First-principles data

When Co<sub>4</sub>PtCu (P-6) is calculated with DFT (PBEsol), the elastic constant C44 is 79.52 GPa, the Poisson's ratio (Hill average) is 0.326, the longitudinal speed of sound in a polycrystal is 5.429 km/s, the transverse speed of sound in a polycrystal is 2.757 km/s and the elastic Debye temperature is 408.2 K.
When Ta<sub>2</sub>V<sub>3</sub>Si (P6<sub>3</sub>/mmc) is calculated with r2SCAN meta-GGA, the root-mean-square Fermi velocity is 2.76 10⁵ m/s, the plasma frequency along a is 3.12 eV, the plasma frequency along b is 3.12 eV and the plasma frequency along c is 4.02 eV.
When Sr<sub>2</sub>Pt<sub>3</sub>AgGe<sub>4</sub> (P-4m2) is calculated with r2SCAN meta-GGA, the nearest neighbours (Pt–Ge) is 2.51 Å, the nearest neighbours (Ag–Ge) is 2.60 Å and the nearest neighbours (Sr–Ge) is 3.34 Å.
When Zr<sub>7</sub>Co<sub>2</sub>Pt<sub>2</sub> (Imm2) is calculated with r2SCAN meta-GGA, the volume is 20 Å³/atom.
When beta-AgI (P63mc) is calculated with DFT (PBE), the isotropic shear modulus is 6.12 GPa, the isotropic Young's modulus is 17.0 GPa, the isotropic Poisson's ratio is 0.391, the elastic constant C11 is 34.5 GPa, the elastic constant C12 is 22.9 GPa and the elastic constant C13 is 19.9 GPa. In the lab, AgI (P63mc) shows a shear modulus of 4.4 GPa (β), a Young's modulus of 12 GPa (β), a Poisson's ratio of 0.4 (β), a C11 of 29.3 GPa (wurtzite, 298 K), a C12 of 21.3 GPa (295 K) and a C13 of 19.6 GPa (β, single crystal, 298 K, constant electric field).
When BiSc<sub>8</sub>S<sub>4</sub> (I4/m) is calculated with r2SCAN meta-GGA (remark: metallic, and in good metals electrons carry most of the heat), the bulk over shear modulus is 2.60, the longitudinal sound speed is 5.37 km/s, the transverse sound speed is 2.71 km/s, the mean sound speed is 3.04 km/s, the Debye temperature is 329 K and the minimum lattice thermal conductivity is 0.79 W/(m K).
We ran r²SCAN shifted to the HSE06 gap on Na3Sc(PO4)2 (C2/m) and found that its refractive index at long wavelengths is 1.62, its electronic permittivity is 2.61, its refractive index at 589 nm is 1.63, its birefringence at long wavelengths is 0.023, its birefringence at 589 nm is 0.025 and its Abbe number is 63.
When Sc2MgPt4Ga (R-3m) is calculated with r2SCAN meta-GGA, the interband ε2 (3 eV) is 6.6 and the interband ε2 (5 eV) is 10.